Simulation summary

Compound  Symmetry  System  Method  Remark  Result  measured
rock-salt magnesium selenide  -  -  GGA-PBEsol  -  birefringence (n_e − n_o) 0.000  -
Mg2STe  P3m1  +2.4% biaxial strain in the (11-20) plane, other dimensions held  PET-OMAD-S (machine-learned potential)  -  lowest ω_opt(Γ) (< 0 if imaginary) 57.79 cm^-1  -
CdS3Zn2  #36  (100) surface, 5.9 Å thick layer  SevenNet-l3i5 (machine-learned potential)  -  surface energy γ 0.38 J/m²  -
Cs2CuF6Tl  #12  -  r²SCAN  -  calculated E_g^dir 1.08 eV  -
GdNi2Ge2  I4/mmm  -  r²SCAN  -  mass density 8.65 g/cm3; cohesion energy 4.91 eV per atom; total DOS at the Fermi energy 0.66 per eV per atom  -
BiPbY2Zn  #194  pair: Bi Pb  PET-MAD scaled to r²SCAN, in a cluster expansion on structures that the potential relaxed and DFT didn't  -  antisite fraction at 1000 K (MLIP cluster expansion scaled to DFT) 0.6 %; ordering energy from an MLIP-based cluster expansion, scaled to DFT 98 meV per atom  -
Cu3Br2Cl  C2/m  -  r²SCAN+rVV10  -  net spin moment 0.00 μ_B/atom  -
Al2AsBiO6  #147  -  r²SCAN+rVV10  -  B_0 52 GPa  -
CaNaSb  #216  -  r²SCAN+rVV10  -  mass density 3.11 g/cm3; decomposition energy ΔE_d (compound minus competing phases) 21 meV per atom; cohesion energy 2.99 eV per atom  -
pyrite-type RuS2  Pa-3  -  r²SCAN  -  net spin moment 0.00 μ_B/atom  -
H7IrMg2  #225  -  r²SCAN  -  mass density 5.60 g/cm3; cohesion energy 2.91 eV per atom  -
Al2AsGa2P3  #8  -  PW91  -  calculated bandgap 1.39 eV  -
BeOs2SiV4  #5  -  r²SCAN  -  mass density 10.31 g/cm3; cohesion energy 5.88 eV per atom; total DOS at the Fermi energy 0.54 per eV per atom  -
B2LaMn2  #139  -  GGA-PBE  -  net spin moment 0.61 μ_B/atom  -
CoS8Sn2Ta  #6  -  r²SCAN+rVV10  -  formation energy from the elements -0.65 eV per atom  -
CuAlO2 doped to 10^20.5 cm⁻³ with magnesium, grown at 450 °C in 10^−0.5 bar of hydrogen with anion and copper shares of 1 and 0.5 respectively, and subsequently annealed at 450 °C  -  -  VASP (PBEsol)  hydrogen from H2 or its compound with the anion, whichever gives it the lower chemical potential; an upper limit  log10 of the number of compensating elementary charges per cm³ 12  -
AgFeSe2  #26  -  r²SCAN  -  largest local moment 3.44 Bohr magnetons; μ_0M 0.00 T; magnetic energy difference ΔE = E_other − E_FM (lowest-energy other order) -437 meV per magnetic atom  -
TaTe4W  #187  -  r²SCAN, from the optical spectrum  -  Drude plasma frequency 1.74 eV  -
Ti2CGe MAX phase  P63/mmc  -  GGA-PBEsol  doubtful  DOS near E_F (about ±0.2 eV) 0.391 states/eV per atom  -
PtSiTa  #189  -  r²SCAN  -  mass density 14.78 g/cm3; decomposition energy ΔE_d (compound minus competing phases) 50 meV per atom; cohesion energy 6.81 eV per atom; total DOS at the Fermi energy 0.52 per eV per atom  -
Ba2O12PbSnSr2Zr2  #115  -  HSEsol  -  calculated bandgap 3.82 eV  -
I4KMn  #43  -  GGA-PBE  -  largest local moment 3.65 Bohr magnetons; μ_0M 0.14 T; magnetic energy difference ΔE = E_other − E_FM (lowest-energy other order) 1 meV per magnetic atom  -
Ag  Fm-3m  -  GGA-PBE  -  mean atomic volume 17.8 Å³ per atom  volume 16.87 Å³/atom (diffraction)
SrCd  Pm-3m  +3.38% shear strain between [001] and [110]  r²SCAN  -  DOS near E_F (about ±0.2 eV) 0.689 states/eV per atom; mean carrier speed at the Fermi energy 6.236 10⁵ m/s; E_strain 2.404 meV per atom; σ_shear 0.692 GPa  -
FeH2MnO4  #4  -  r²SCAN  -  mass density 4.42 g/cm3; decomposition energy ΔE_d (compound minus competing phases) 16 meV per atom; cohesion energy 4.55 eV per atom  -
MgCrO4  F-43m  no spin  GGA-PBE  -  formation energy from the elements -2.13 eV per atom  MgCrO4 (phase not stated): formation enthalpy -318.3 kcal/mol
Ca2Ge  P63/mmc  -  r²SCAN+rVV10  -  mean atomic volume 26.0 Å³ per atom  Ca2Ge (P63mc): volume 31.39 Å³/atom (diffraction)
wurtzite AlN  P63mc  -  DFT-LDA  -  hole effective mass (harmonic mean over directions) 0.667 mₑ  -
Ca4MnO5  #166  -  r²SCAN  -  mean atomic volume 13.1 Å³ per atom  -
Y2CdSe4  P2/c  -  r²SCAN+rVV10  -  mass density 5.14 g/cm3; decomposition energy ΔE_d (compound minus competing phases) 37 meV per atom; cohesion energy 4.71 eV per atom  -
Br6RbRu  #166  -  r²SCAN+rVV10  -  decomposition energy ΔE_d (compound minus competing phases) 43 meV per atom  -
Mg2NF  Pmma  -  r²SCAN  -  high-frequency dielectric constant 3.57; min. optical phonon freq. (Γ point) 81 cm^-1; maximum zone-center phonon frequency with LO-TO splitting 746 cm^-1; mean polar phonon frequency 273 cm^-1  -